MgMnMo2N4 (space group P2/c); DFT-r2SCAN; average on-site harmonic force constant for magnesium 182 N/m; average on-site harmonic force constant for manganese 115 N/m; average on-site harmonic force constant for molybdenum 575 N/m; average on-site harmonic force constant for nitrogen 260 N/m
Fe2Ni3 (space group P4/mmm); DFT-r2SCAN; magnetic moment 1.58 μB per atom [experiment: Fe0.4Ni0.6 (alloy, Fm-3m): saturation moment per atom = 1.5 μB (magnetisation)]
Ag4Au (space group C2/m); DFT-r2SCAN; Drude plasma frequency 8.23 eV; root mean square (RMS) electron velocity on the Fermi surface 13.3 ×10⁵ m/s; ρλ 9.86 ×10⁻¹⁶ Ω m²; lowest plasma frequency ωp 7.96 eV; largest intraband plasma frequency 8.46 eV; ρλ product along the best axis 9.11 ×10⁻¹⁶ Ω m²
CsV3O6(SeO3)2 (space group P6_3); DFT-r2SCAN; isochoric specific heat capacity (298 K) 0.516 kJ/(kg K)
Ba2Ag2Al (space group Immm); DFT-HSE06; formation energy from the elements -0.23 eV per atom
NbWS3Se (space group P2_1/m), freestanding sheet, 1-layer-thick film; rVV10; cleavage energy 0.47 J/m²
Fe13Rh3 (space group P4/mmm); DFT-r2SCAN; magnetic moment 2.45 μB per atom
SrCaSn (space group Pnma), N_Sn; r²SCAN with HSE06 band edges; zero-phonon line (ZPL) for hole capture at q = 0 0.39 eV; structural relaxation energy after a defect of charge 0 captures a hole 0.26 eV; ⟨ħω⟩ (h⁺ capture, initial q = 0) 25 meV; lower-bound Huang-Rhys factor for capture of a hole by the defect with charge 0 10.3; classical energy barrier for hole capture by multiphonon emission at charge 0 0.02 eV
YAgSnTe3 (space group P21/m), (001) surface, 9.4 Å film; DFT (LDA); surface ionization energy 5.47 eV
PdCrF6 (space group R-3); r²SCAN+U; n-type DOS effective mass 11 m₀; effective conduction band density of states (300 K) 9.3e+20 per cm³; E(next same-spin CB) − E(lowest CB) 0.45 eV; mh* 3.7 m₀; valence-band density-of-states effective mass 4.3 m₀; effective density of states for holes at room temperature 2.2e+20 per cm³
Ti2NbC (space group C2/m); DFT-r2SCAN; CIELAB lightness L* 76; CIELAB a* (+ red, − green) 1; b* coordinate in CIELAB colour space -1; C*ab 2
ordered Sc0.125Ga0.875N (space group Cm), Mg_Ga, 4b (0.25, 0.25, 0.5); DFT-HSE06 (remark: further charges may be stable); E_ZPL (electron capture, initial charge 0) 2.95 eV; structural relaxation energy after a defect of charge 0 captures an electron 0.52 eV; mean phonon energy ħω for electron capture at q = 0 62 meV; S (Huang–Rhys, lower bound) for e⁻ capture at q = 0 8.3; classical NMP barrier (e⁻ capture, initial charge state 0) 2.86 eV; luminescence band maximum for radiative capture of an electron by the defect with charge 0 2.43 eV
Fe2Pt2O7 (space group Fd-3m), evaluated at temperature T = 600 K; r²SCAN+U; 100 × F_cubic/F_harmonic at classical thermal displacements 16; four-phonon share of heat-carrying phonon scattering in per cent 14; percentage of lattice thermal conductivity from wave-like tunnelling 23
Zn3Al (space group P4/mmm); DFT-r2SCAN; Fermi-level density of states 0.31 per eV per atom
Hf3MoMn8 (space group P1); DFT-r2SCAN (remark: metallic, and in good metals electrons carry most of the heat); bulk-to-shear modulus ratio 1.00; longitudinal acoustic velocity 4.67 km s⁻¹; shear wave velocity 3.06 km s⁻¹; average elastic wave velocity vm 3.35 km s⁻¹; Debye temp. 403 K; minimum lattice contribution to the thermal conductivity 0.98 W/m·K
HfFe2Al10 (space group Cmcm); DFT-r2SCAN; 44 component of the elastic stiffness tensor in Voigt notation 80.4 GPa; 55 component of the elastic stiffness tensor in Voigt notation 81.1 GPa; 66 component of the elastic stiffness tensor in Voigt notation 62.0 GPa
BaCuTiS3 (space group Cmcm); DFT-r2SCAN; incompressibility 68 GPa
Pt(Se1−xSx)2 (x = 0.8855) (space group P-3m1), random-alloy phase; r²SCAN+rVV10; atomic volume 19.0 Å³ per atom
Cs4AuCl3 (space group Im-3m); DFT-r2SCAN; formation energy from the elements -1.76 eV per atom
Cu(NO3)2 (copper(II) nitrate) (space group Pmn2_1); r²SCAN and HSE06; maximum squared thickness-shear coupling factor 1.5 %; maximum e31,f 0.17 C/m2; highest figure of merit for piezoelectric energy harvesting 0.77 GPa
tetragonal PdO (space group P42/mmc); optB86b-vdW; atomic volume 12.6 Å³ per atom [experiment: volume = 12.23 Å³/atom (diffraction)]
Sr2Sn3O8 (space group P63mc); r²SCAN shifted to the HSE06 gap; refractive index perpendicular to the c axis at 589 nm 1.86; refractive index nc at 589 nm 1.79
SrNpO3 (space group Imma); DFT-r2SCAN; valence-band separation Ev1 − Ev2 within the VBM spin channel 0.00 eV
Cs2Co(SO4)2·6H2O (space group P21/c); r²SCAN+U; μ_0M_s 0.096 T